First-principles data

With HSEsol, we obtain for IrPS (Pmn21) a calculated minimum direct band gap of 2.411 eV.

With HSE, we obtain for Al5P2AsSb2 (Imm2) (P = 3 GPa) a calculated minimum direct band gap of 1.506 eV.

With HSE, we obtain for HfSc2MgO6 (R-3) a calculated minimum direct band gap of 6.571 eV and a hole conductivity effective mass (directional harmonic mean) of 2.696 m₀.

With WC, we obtain for CuBS2 (I-42d) (+2% biaxial strain parallel to (110)) a calculated minimum direct band gap of 1.916 eV. Experiment gives unstrained CuBS2 (I-42d) a band gap of 3.61 eV (powder, UV-Vis diffuse reflectance).

Calculations on CrCu2S4 (I-42m) (P = 2 GPa) with HSE yield a calculated minimum direct band gap of 1.433 eV.

Calculations on VMoReSe5Te (Cm) with HSE06+D3 (remark: doubtful: the k-points may have missed a band edge, or a crossing of bands) yield a calculated minimum direct band gap of 1.411 eV.

Calculations on antiperovskite Ca3SnO (Pm-3m) (-0.75% biaxial strain in the (111) plane) with HSE yield a calculated minimum direct band gap of 0.369 eV, a strain energy of 1.191 meV/atom and an average in-plane stress (tensile positive) of -1.147 GPa.

With HISS, we obtain for a (110) slab of dipotassium peroxide (Cmce) (7.2 Å thick) a calculated minimum direct band gap of 3.117 eV.